DFT results

1. Ca2SnO4 (Pbam): r2SCAN, harmonic r2SCAN first phonon gap ω_top/ω_bottom (no gap = 1) 1, zero-point energy (r2SCAN) 62.0 meV per atom, harmonic vibrational entropy at 298 K from r2SCAN 131.6 J/(mol K) [experiment: standard entropy = 128.3 J/(mol K) (298 K)]
2. trigonal V3PdSb3 (No. 151): PET-OMat, harmonic, on a structure that the potential relaxed and DFT didn't ω_upper/ω_lower of the lowest phonon gap (MLIP, 1 if none) 1.04, zero-point energy from a machine-learned potential 27.7 meV per atom, vibrational entropy at 298 K from a machine-learning potential 257.6 J/(mol K)
3. orthorhombic Ag2Cr3TaS8 (No. 17): r²SCAN E_hull 14 meV per atom, crystal binding energy relative to isolated atoms 4.29 eV per atom, density of states at the Fermi energy 0.12 per eV per atom, bare Sommerfeld coefficient 4.1 mJ/(mol K²), D_calc 4.97 g cm⁻³, formation energy with SOC -0.875 eV per atom
4. orthorhombic YNiZn (No. 62): r²SCAN E_hull 0.0 meV per atom, crystal binding energy relative to isolated atoms 3.85 eV per atom, density of states at the Fermi energy 0.54 per eV per atom, bare Sommerfeld coefficient 3.81 mJ/(mol K²), D_calc 6.72 g cm⁻³
5. Sr3AlGe3 (C2/m): r²SCAN E_hull 26 meV per atom, crystal binding energy relative to isolated atoms 3.57 eV per atom, density of states at the Fermi energy 0.22 per eV per atom, bare Sommerfeld coefficient 3.64 mJ/(mol K²), D_calc 4.46 g cm⁻³
6. a-Te63Ge13Sn13Si11: r2SCAN+rVV10 (remark: a learned potential made the glass) phonon entropy at 300 K 5.57 k_B per atom, phonon zero-point energy 22.5 meV per atom
7. tetragonal Hf2WAl (No. 123): r²SCAN E_hull 90 meV per atom, crystal binding energy relative to isolated atoms 6.30 eV per atom, density of states at the Fermi energy 0.47 per eV per atom, bare Sommerfeld coefficient 4.40 mJ/(mol K²), D_calc 12.64 g cm⁻³, formation energy with SOC -0.227 eV per atom
8. orthorhombic La3Pd3Pt (No. 44): r²SCAN E_hull 64 meV per atom, crystal binding energy relative to isolated atoms 5.18 eV per atom, density of states at the Fermi energy 0.62 per eV per atom, bare Sommerfeld coefficient 10.22 mJ/(mol K²), D_calc 9.04 g cm⁻³, formation energy with SOC -0.912 eV per atom
9. orthorhombic SrZnSb2 (No. 62): r2SCAN+rVV10 E_hull 0.0 meV per atom, crystal binding energy relative to isolated atoms 3.00 eV per atom, density of states at the Fermi energy 0.05 per eV per atom, bare Sommerfeld coefficient 0.44 mJ/(mol K²), D_calc 5.97 g cm⁻³, formation energy with SOC -0.690 eV per atom
10. hexagonal NiPd3 (No. 194): r²SCAN E_hull 58 meV per atom, crystal binding energy relative to isolated atoms 4.20 eV per atom, density of states at the Fermi energy 0.83 per eV per atom, bare Sommerfeld coefficient 7.84 mJ/(mol K²), D_calc 11.06 g cm⁻³
11. tetragonal LaNiGeN (No. 129): PBEsol+DMFT electronic specific heat coefficient Cel/T 5.092 mJ/(mol K²)
12. ScIrSn (P63/mmc): r²SCAN E_hull 61 meV per atom, crystal binding energy relative to isolated atoms 5.60 eV per atom, density of states at the Fermi energy 0.40 per eV per atom, bare Sommerfeld coefficient 2.82 mJ/(mol K²), D_calc 10.63 g cm⁻³, formation energy with SOC -0.789 eV per atom
13. monoclinic OsSi2P4 (No. 7): r2SCAN, harmonic, at constant volume molar heat capacity at constant volume at 298 K (harmonic, r²SCAN) 139.3 J/(mol K)
14. cubic MgHfRh2 (No. 225): r²SCAN molar heat capacity at constant volume at 50 K 24.0 J/(mol K), molar heat capacity at constant volume at 100 K 59.6 J/(mol K), molar heat capacity at constant volume at 200 K 85.6 J/(mol K), molar heat capacity at constant volume at 298 K 92.8 J/(mol K), molar heat capacity at constant volume at 600 K 98.0 J/(mol K), molar heat capacity at constant volume at 1000 K 99.2 J/(mol K)
15. hexagonal TiAuIn (No. 194): r²SCAN E_hull 46 meV per atom, crystal binding energy relative to isolated atoms 3.84 eV per atom, density of states at the Fermi energy 0.42 per eV per atom, bare Sommerfeld coefficient 2.97 mJ/(mol K²), D_calc 10.58 g cm⁻³, formation energy with SOC -0.363 eV per atom
16. cubic WCo3 (No. 221): r²SCAN E_hull 147 meV per atom, crystal binding energy relative to isolated atoms 5.39 eV per atom, density of states at the Fermi energy 0.32 per eV per atom, bare Sommerfeld coefficient 3.04 mJ/(mol K²), D_calc 13.22 g cm⁻³, formation energy with SOC 0.151 eV per atom
17. Ni5Ir4 (I4/mmm): r²SCAN E_hull 34 meV per atom, crystal binding energy relative to isolated atoms 5.74 eV per atom, density of states at the Fermi energy 1.08 per eV per atom, bare Sommerfeld coefficient 22.86 mJ/(mol K²), D_calc 15.89 g cm⁻³, formation energy with SOC 0.004 eV per atom
18. orthorhombic GaN (gallium(III) nitride) (No. 36): r²SCAN average linear CTE at 300 K 3.499 ×10⁻⁶ K⁻¹, macroscopic Grüneisen parameter at 300 K 0.808, isobaric heat capacity at 300 K 35.14 J/(mol K), entropy (298.15 K) 32.08 J/(mol K) [experiment: GaN (P63mc): heat capacity = 35.4 J/(mol K) (single crystal, 298 K, DSC), standard entropy = 36.5 J/(mol K) (powder, 298 K, heat-capacity calorimetry); GaN (hexagonal, P63mc): linear thermal expansion coefficient = 5.59 10⁻⁶/K (used for in-plane mismatch)]
19. orthorhombic Y2Pt3Ge5 (No. 72), element: Y: r2SCAN, harmonic, at constant volume molar heat capacity at constant volume at 298 K (harmonic, r²SCAN) 238 J/(mol K)
20. monoclinic (NH4)2SrFe(CN)6·2H2O (No. 15): r2SCAN+rVV10 molar heat capacity at constant volume at 50 K 87 J/(mol K), molar heat capacity at constant volume at 100 K 195 J/(mol K), molar heat capacity at constant volume at 200 K 336 J/(mol K), molar heat capacity at constant volume at 298 K 408 J/(mol K), molar heat capacity at constant volume at 600 K 516 J/(mol K), molar heat capacity at constant volume at 1000 K 597 J/(mol K)
21. tetragonal Hf3Re2Tl (No. 123): r²SCAN E_hull 0.0 meV per atom, crystal binding energy relative to isolated atoms 6.34 eV per atom, density of states at the Fermi energy 0.41 per eV per atom, bare Sommerfeld coefficient 5.82 mJ/(mol K²), D_calc 16.13 g cm⁻³, formation energy with SOC -0.303 eV per atom
22. trigonal AgGa2Al (No. 156): r²SCAN E_hull 118 meV per atom, crystal binding energy relative to isolated atoms 2.94 eV per atom, density of states at the Fermi energy 0.37 per eV per atom, bare Sommerfeld coefficient 3.52 mJ/(mol K²), D_calc 6.56 g cm⁻³
23. orthorhombic Ba2LaO3 (No. 71): r²SCAN E_hull 60 meV per atom, crystal binding energy relative to isolated atoms 5.62 eV per atom, density of states at the Fermi energy 0.27 per eV per atom, bare Sommerfeld coefficient 3.78 mJ/(mol K²), D_calc 6.53 g cm⁻³
24. a-As43Te32Se25: r2SCAN+rVV10 (remark: a learned potential made the glass) phonon entropy at 300 K 5.38 k_B per atom, phonon zero-point energy 23.1 meV per atom